CCl3F3Si in C2/m | r2SCAN+D3(BJ) (remark: doubtful) | hole effective mass (harmonic mean over directions): 2.701 mₑ
ZnInGaTe2Se2 in C2 | r2SCAN meta-GGA | powder SHG coefficient: 52.6 pm/V | max. d_SHG (all polarizations parallel): 85.7 pm/V | Miller's ratio: 0.167 pm/V
Zn3As2O6 in Pbam | r2SCAN meta-GGA | average volume per atom: 15.7 Å^3/atom; vs measured: volume = 15.58 Å³/atom (diffraction)
Dy3NiGaSe7 in P63, at 600 K | r2SCAN meta-GGA | phonon thermal conductivity: 0.60 W/m-K | isotope-pure lattice thermal conductivity (LTC): 0.60 W/m-K | lattice contribution to the thermal conductivity with 100 nm grains: 0.53 W/m-K | thermal diffusivity of the lattice: 0.34 mm²/s | isochoric volumetric heat capacity: 1.77 MJ/(m³ K) | C_v-weighted anharmonic phonon linewidth as % of frequency: 5.1
C8H14CoO12 in P-1 | r2SCAN+U+rVV10 shifted to the HSE06 gap | RI at 589 nm (vibration direction 37° from b): 1.51 | refractive index at 589 nm for light polarized at 35° to a: 1.68 | index of refraction at 589 nm for light polarized 35° from the c-axis: 1.98
full-Heusler MnCo2Ge, Na replacing Ge (NaGe), 12.5% Na substitution | DFT (PBEsol) | a-axis length: 5.662 Å | doped-site bond distance d_avg, averaged over the 8 nearest neighbours: 2.535 Å | volumetric strain based on volume per atom: 0.488 %
Cu2HgGeTeS3 in Cm | HSE06+D3 | enthalpy of formation: -0.31 eV per atom
ZnSiN2 in P41212 | r2SCAN meta-GGA | average volume per atom: 10.6 Å^3/atom
Mn2FeN2 in I4/mmm | r2SCAN+SOC | magnetocrystalline anisotropy energy per unit volume: 1.66 MJ/m³ | anisotropy energy E_ani: 0.18 meV per magnetic atom
CaAg2Ga3 in P6/mmm | r2SCAN meta-GGA | unscreened Drude plasma frequency ħω_p: 6.33 eV | lowest plasmon energy: 12.21 eV | quasi-static Q_LSPR (−ε_1/ε_2) at 633 nm: 0.89 | solar energy absorption of an opaque layer: 30 % | visible light transmittance of a 10 nm film: 34 % | spectral extent of optical hyperbolicity: 0.00 eV
HgAsP in P3m1 | r2SCAN and r2SCAN+rVV10 (remark: signs depend on the cell's orientation) | ionic Pockels tensor component r33^ion: 0.24 pm/V | ionic Pockels tensor component r13^ion: -0.10 pm/V | ionic Pockels tensor component r22^ion: 0.07 pm/V | ionic Pockels tensor component r51^ion: 0.25 pm/V
AgZn3Ga12 in C2/m | r2SCAN meta-GGA (remark: elastically unstable) | 11 component of the elastic stiffness tensor in Voigt notation: 115 GPa | 12 component of the elastic stiffness tensor in Voigt notation: 42.4 GPa | 13 component of the elastic stiffness tensor in Voigt notation: 58.0 GPa | 22 component of the elastic stiffness tensor in Voigt notation: 79.9 GPa | 23 component of the elastic stiffness tensor in Voigt notation: 62.6 GPa | 33 component of the elastic stiffness tensor in Voigt notation: 64.7 GPa
Cs2AgGaF6 in Fm-3m | r2SCAN meta-GGA | Ga–F nearest-neighbor distance: 1.91 Å | Ag–F nearest-neighbor distance: 2.49 Å | Cs–F nearest-neighbor distance: 3.12 Å
Cd2ZnO3 in Imm2, temp. 300 K | r2SCAN meta-GGA | frequency ω at which the normalized cumulative κ_L of 100 nm grains reaches 50%: 63 cm^-1 | frequency ω at which the normalized cumulative κ_L of 100 nm grains reaches 90%: 151 cm^-1
Li2Fe(CO3)2 in P21/c | r2SCAN+U shifted to the HSE06 gap | long-wavelength refractive index: 1.54 | ε_∞: 2.37 | refractive index at 589 nm: 1.56 | optical birefringence (λ → ∞): 0.096 | optical birefringence at 589 nm: 0.101 | V-number: 48
Ca(111) on top of bcc W(111) | r2SCAN+rVV10 | work per unit area to separate the interface into two free surfaces: 2.45 J m⁻² | minimum atom–atom distance between film and substrate: 2.86 Å | junction contact potential: -1.07 eV